First-principles data

Calculations on hexagonal Ti2BP in P6_3/mmc with DFT-r2SCAN yield a density of 4.239 g/cm³, a mean distance to the nearest neighbour of 2.330 Å, a lattice constant a of 3.282 Å, a lattice constant c of 11.55 Å and a mean distance from the Ti site to its 6 nearest neighbours of 2.387 Å. Calculations on ScRh5Zn4 in P4/mmm with DFT-r2SCAN yield a unscreened plasma energy of free electrons of 5.74 eV, a least unscreened plasma energy over polarisations of 5.03 eV, a lowest plasmon of 12.67 eV, a plasmonic quality −ε1/ε2 at 633 nm of 0.12, a sunlight absorbed by an opaque piece of 39 % and a daylight through a 10 nm film of 30 %. Calculations on LaPtPb3 in I4mm with DFT-r2SCAN (remark: without LO-TO splitting) yield a highest zone-center phonon of 157 cm⁻¹. With PET-OMat-S (machine-learned potential), we obtain for MnFe2Si in Fm-3m (+1.5% uniaxial strain along [001], other dimensions held) an energy relative to the unstrained cell of 2.873 meV/atom and a uniaxial stress, positive in tension of 5.609 GPa. Calculations on the amorphous HfO2/Y interface with r²SCAN with HSE06 band edges (remark: a learned potential made the glass; doubtful) yield a hole barrier of 4.56 eV. With DFT-r2SCAN, we obtain for monoclinic Rb3Tb2DyO6 (rubidium terbium dysprosium oxide) in C2/m a nearest neighbours (Dy–O) of 2.31 Å, a nearest neighbours (Tb–O) of 2.33 Å and a nearest neighbours (Rb–O) of 2.91 Å. Calculations on BaAg2CuF6 in P21/c with r²SCAN+U yield a site moments (Cu) of 0.80 μB. With DFT-r2SCAN, we obtain for CdHe2SnF6 in Fm-3m a static dielectric constant of 5.0. Calculations on tetragonal Cd2PuLaSb2O2 in P4mm with DFT-r2SCAN yield an electron mass (in the ab plane) of 4.2 m_e and an electron mass (along c) of 20 m_e. With DFT-r2SCAN, we obtain for orthorhombic Zr-Nb-Mn compound ZrNbMn in Imma an elastic constant (C11) of 196 GPa, an elastic constant (C12) of 78.9 GPa, an elastic constant (C13) of 71.3 GPa, an elastic constant (C22) of 215 GPa, an elastic constant (C23) of 76.5 GPa and an elastic constant (C33) of 177 GPa. Calculations on tetragonal Tb5GeSi2 in I4/mcm with DFT-r2SCAN yield a density of 7.86 g/cm³, an energy above competing phases of 44 meV/atom and a states at Fermi level of 0.90 per eV per atom. With DFT-r2SCAN, we obtain for orthorhombic copper aluminum sulfide in Pna2_1 a volume of 18.4 Å³ per atom. In the lab, CuAlS2 (I-42d) shows a volume of 18.38 Å³/atom (diffraction). With r²SCAN+U, we obtain for tetragonal ZnMo8O10 (zinc molybdenum oxide) in I4_1 an electron effective mass of 6.50 electron masses. With DFT-r2SCAN, we obtain for monoclinic SnMnCu2TeSe3 in Cm a density of 5.518 g/cm³, a mean distance to the nearest neighbour of 2.476 Å, a lattice constant a of 8.306 Å, a lattice constant b of 8.289 Å, a lattice constant c of 7.121 Å and a β of the conventional cell of 125.2 °. With r²SCAN+rVV10 and r²SCAN, we obtain for triclinic K2SnSe3 (potassium tin selenide) in P-1 a strongest infrared line of 227 cm-1, a strongest infrared line's intensity of 143 km/mol, a total infrared intensity of 728 km/mol and a highest polar longitudinal frequency of 286 cm-1. With r²SCAN+rVV10, we obtain for TlTeSe2 in P-1 a volume of 30.5 Å³ per atom. With HSE06+D3(BJ), we obtain for TeO2 in P42/mbc (remark: without LO-TO splitting) a highest zone-center phonon of 835 cm⁻¹. Experimentally, TeO2 (alpha-TeO2 tetragonal, P41212) has a highest zone-centre phonon of 784 cm⁻¹ (single crystal, polarized Raman). With DFT-r2SCAN, we obtain for hexagonal TaNb2B6 (tantalum niobium boride) in P6/mmm a width of hyperbolic range of 0.00 eV and a mean interband ε2 from 800 to 2500 nm of 27. With DFT-r2SCAN, we obtain for monoclinic Be2GeSiN4(010) surface in Pc a surface energy of 2.28 J/m². With DFT-HSE06, we obtain for triclinic MnCr2Ti3P6O24 in P1 a calculated band gap of 1.83 eV. Calculations on orthorhombic Cu2OF2 in Fddd with r²SCAN+U+rVV10 yield a density of 4.30 g/cm³ and an energy above competing phases of 96 meV/atom. Calculations on trigonal Pt-Au-Cu compound PtAu2Cu9 in P-3m1 with BLYP yield a formation energy of -0.09 eV per atom. With r²SCAN with spin–orbit coupling, we obtain for monoclinic AgZn2WO6 (silver zinc tungsten oxide) in C2/m an orbital moments (spins along [−0.01 1 0.02], Ag) of 0.032 μB and an orbital moments (spins along [−0.48 −0.05 1], Ag) of 0.034 μB. With DFT-HSE06, we obtain for O on the N site in tetragonal La5Li5Si4N12 in P-4b2 (site 8i at 0.03 0.33 0.81) (remark: further charges may be stable) a transition level above valence band (+1/0) of 3.48 eV and a transition level below conduction band (+1/0) of 0.06 eV. With DFT-r2SCAN, we obtain for tetragonal MnGdON in P4/nmm a volume of 14.8 Å³ per atom. Calculations on rhombohedral Ba7GeB6O18 in R-3 with DFT-r2SCAN yield an energy above hull of 9 meV/atom, a cohesive energy of 6.22 eV/atom and a density of 4.96 g/cm³. Calculations on C26H36N2O2 in P-1 with r²SCAN+rVV10 yield a bulk over shear modulus of 1.81, a longitudinal sound speed of 4.10 km/s, a transverse sound speed of 2.31 km/s, a mean sound speed of 2.57 km/s, a Debye temperature of 387 K and a minimum lattice thermal conductivity of 1.2 W/(m K). With r²SCANh, we obtain for tetragonal Be8GaSn7As16 (beryllium gallium tin arsenide) in I-4 a volume of 21.8 Å³ per atom. With DFT-r2SCAN, we obtain for YPd4Ga8 in I4/mmm a bulk modulus of 120 GPa. With r²SCAN+U+rVV10, we obtain for monoclinic NiCoCl4 (nickel cobalt chloride) in P2/m a hole density of states mass of 5.9 m_e, an effective density of valence states at 300 K of 3.6e+20 per cm³ and a distance to the next valence band of its spin of 0.01 eV. Calculations on YZr3N4 in Pm-3m with DFT-PBEsol yield a bulk modulus of 244 GPa. With DFT-r2SCAN, we obtain for KNa2Au3Sb2 in R-3m a highest zone-centre vibration of the computed cell of 193.9 cm⁻¹.